- Sc5Ga4 (C2/m): r2SCAN maximum ρλ over the transport axes 34.7 ×10⁻¹⁶ Ω m²
- Ga3PSb2 (I-4m2), at 1 gigapascals: HSE06 theoretical E_g (direct) 0.929 eV
- Cs3Na2HgF9 (P-3m1): HSE06 theoretical direct band gap 0.51 eV
- CaMgGa3 (I-4m2): r2SCAN ħω_p (intraband, unscreened) 4.73 eV, minimum unscreened plasma energy over polarizations 3.63 eV, lowest bulk plasmon energy 13.14 eV, absorptance averaged over the solar spectrum in the opaque limit 42 %, fraction of daylight transmitted by a 10-nm-thick film 16 %, spectral extent of optical hyperbolicity 0.30 eV
- YGa2 (P6/mmm): PBE lattice parameter a 4.220 Å, lattice constant c 4.108 Å [experiment: a = 4.197, c = 4.094 Å (polycrystal, powder X-ray diffraction)]
- La3AgZn (Cmcm): r2SCAN minimum lanthanum–zinc bond distance d_min 3.22 Å, minimum lanthanum–silver bond distance d_min 3.23 Å
- YAu (Cmcm): optB88-vdW formation energy -0.99 eV atom⁻¹
- Cd4HgSeTe4 (I-4m2): PET-OMAD-S (machine-learned potential) volume per atom 33.0 Å3/atom